Computed values

Q: What does BEEF-vdW give for D022 TaNi3 (-3.6% biaxial strain parallel to (001))?
A: The lowest zone-center optical phonon frequency (negative if imaginary) is 144.9 cm-1.

Q: What does r²SCAN give for Cu2Ge3O8 [#12]?
A: The G-modulus is 78.7 GPa, the Young's modulus is 204 GPa, the Poisson's ratio ν is 0.29, the mass density is 5.87 g/cc, the bulk modulus −V(∂P/∂V) is 157 GPa and the universal anisotropic index is 1.2.

Task: estimate the HSE result for the (110) surface of CaSnSiO5 [C2/c] (ending in O over CaSiO, from the bulk band edges).
Answer: CBM depth below vacuum 3.2 eV

Task: estimate the HSE result for La on Ca's site in Ca2ZnO3 [Cmc21].
Answer: (1+/0) level relative to the valence band maximum 4.00 eV and donor ionization energy (1+/0) 0.07 eV

Task: estimate the HSE result for Bi vacancy in Bi5O7(NO3) [P21/c] (site 4e at 0.3 0.56 0.41).
Answer: (1-/3-) level relative to the valence band maximum 1.94 eV and (1-/3-) level's depth below the conduction band minimum 1.97 eV

Q: What does r²SCAN+rVV10 give for K2CdU2Se6 [#12]?
A: The magnetization is 0.14 T and the degree of spin polarisation at the Fermi energy is 100 %.

Q: What does HSE give for BaFeNpO5 [#15]?
A: The largest magnitude of the magnetisation integrated over one Fe-centred atomic sphere is 3.32 μB and the largest magnitude of the magnetisation integrated over one Np-centred atomic sphere is 1.11 μB.

Q: What does r²SCAN give for the neutral Sr vacancy in SrMnSbF [#129] (strontium chemical potential at its upper limit)?
A: The formation energy is 4.5 eV.

Q: What does r²SCAN give for TaPt4Zn3 [#123]?
A: The reflectivity at 450 nm is 54 %, the reflectivity at 550 nm is 58 %, the reflectivity at 633 nm is 63 % and the reflectivity at 650 nm is 65 %.

Q: What does GGA-PBEsol give for NiFe [#12]?
A: The average volume per atom is 11 Å^3/atom.
Experiment gives NiFe (P4/mmm) a volume of 11.49 Å³/atom (diffraction).

Task: estimate the r²SCAN with HSE06 band edges result for interstitial H in chalcopyrite copper gallium selenide [#122] (growth conditions giving the lowest defect formation energy).
Answer: ΔH_f (E_F = E_VBM + E_g/2) 1.88 eV

Task: estimate the r²SCAN result for Sc2ZnGe2 [#127].
Answer: ρλ along the worst axis 25.6 ×10⁻¹⁶ Ω m²

Task: estimate the r²SCAN result for TiRuRhGe [#216].
Answer: lowest zone-center optical phonon frequency (negative if imaginary) 96.30 cm-1

Task: estimate the r²SCAN+U+rVV10 result for Cs4Bi2MnCl12 [R-3m].
Answer: electron mass m* in the basal (ab) plane 0.64 m_0 and c-axis electron effective mass 1.7 m_0

Task: estimate the r²SCAN + spin-orbit coupling result for n-type carriers in antifluorite sodium sulphide.
Answer: Seebeck coefficient α for a doping density of 1e+18/cm³ at 600 K -435 uV/K, Seebeck coefficient α for a doping density of 1e+19/cm³ at 600 K -243 uV/K and Seebeck coefficient α for a doping density of 1e+20/cm³ at 600 K -87 uV/K

Task: estimate the HSE06 + spin-orbit coupling result for hole transport in silver selenite (Ag2SeO3) [#14].
Answer: Seebeck coefficient α for a doping density of 1e+18/cm³ at 600 K 804 uV/K, Seebeck coefficient α for a doping density of 1e+19/cm³ at 600 K 606 uV/K, Seebeck coefficient α for a doping density of 1e+20/cm³ at 600 K 407 uV/K and Seebeck coefficient α for a doping density of 1e+21/cm³ at 600 K 212 uV/K

Task: estimate the r²SCAN+rVV10 result for C8H5NO2 [#2].
Answer: C11 19.1 GPa, C12 9.3 GPa, C13 13.0 GPa, C22 32.4 GPa, C23 16.6 GPa and C33 33.5 GPa

Q: What does r²SCAN give for YbZrSi2O7 [C2]?
A: The Si 3p PDOS per atom integrated over occupied states is 0.8, the DOS-weighted average of E − E_VBM over occupied Si 3p states is -8.70 eV, the O 2p PDOS per atom integrated over occupied states is 4.9 and the DOS-weighted average of E − E_VBM over occupied O 2p states is -7.01 eV.

Q: What does r²SCAN give for layered perovskite LiLaTiO4?
A: The NN Ti–O separation is 1.77 Å, the NN Li–O separation is 2.00 Å and the NN La–O separation is 2.39 Å.

Task: estimate the PET-OMAD-S (machine-learned potential) result for Ta5Hf3 [#123] (remark: without LO-TO splitting).
Answer: highest-frequency Γ mode without LO–TO splitting 142 cm-1

Task: estimate the r²SCAN+D3(BJ) result for a two-dimensional (2D) nanosheet of scandium triiodide (ScI3) [#148] (number of layers: 3).
Answer: cleaving energy 0.2 J m⁻²

Q: What does r²SCAN give for SrMgAu [Pnma]?
A: The Au 5d PDOS per atom integrated over occupied states is 9.8 and the gold 5d band centre (filled states only, Fermi level at zero) is -4.81 eV.

Task: estimate the r²SCAN+rVV10 shifted to the HSE06 gap result for Mn2IrS6 [#2].
Answer: n(589 nm) at 25° from c 3.41, refractive index at 589 nm in a direction 33° from the b axis 4.07 and refractive index n at 589 nm for polarisation normal to (100) 4.51

Task: estimate the r²SCAN result for Co in dilute solid solution in Hf2AlSi2 [#71] (remark: it replaces Al).
Answer: E_sol at the solubility limit 0.21 eV and misfit volume ΔV -6.2 Å³ per solute atom

Q: What does r²SCAN+rVV10 give for K3Pm2TmTe6 [#12]?
A: The NN Tm–Te separation is 3.07 Å, the NN Pm–Te separation is 3.16 Å and the NN K–Te separation is 3.46 Å.

Task: estimate the optB86b-vdW result for 1T-vanadium diselenide [#164] (remark: the same as without the splitting, since it is a metal in optB86b-vdW).
Answer: highest phonon frequency as q → 0 including the nonanalytic term 338 cm-1

Q: What does r²SCAN+rVV10 give for InSiSe3 [#162] (calculated at 300 K)?
A: The frequency ω at which the normalized cumulative κ_L reaches 50% is 31 cm-1 and the frequency ω at which the normalized cumulative κ_L reaches 90% is 76 cm-1.

Q: What does r²SCAN give for UNi4In [F-43m]?
A: The net magnetic moment μ is 0.1 μB/atom.

Task: estimate the r²SCAN result for LaRh3B2 [P6/mmm].
Answer: enthalpy of formation -0.7 eV atom⁻¹

Task: estimate the TASK result for pyrite-type GeN2 [#205].
Answer: threshold energy for strong absorption (10 per micrometer) 4.677 eV, reflectivity R(λ = 589 nm) 17.90 %, index of refraction n for 589 nm light 2.467, optical extinction coefficient at a wavelength of 589 nm 0.000, index of refraction n for 193 nm light 3.304 and optical extinction coefficient at a wavelength of 193 nm 0.598

Task: estimate the r²SCAN shifted to the HSE06 gap result for Eu2SiO4(CO3) [P-1].
Answer: energy at which direct absorption first reaches 1 per micrometre 2.93 eV, calculated offset of the absorption onset above the band gap 0.04 eV, energy at which direct absorption first reaches 10 per micrometre 2.99 eV, α at 589 nm (direct transitions only) 0.00 per μm and maximum theoretical PV efficiency for a 0.5-micrometer-thick absorber (direct absorption only) 5.3 %

Q: What does HSE give for Ag6CdGa [P4/mmm]?
A: The average volume per atom is 18 Å^3/atom.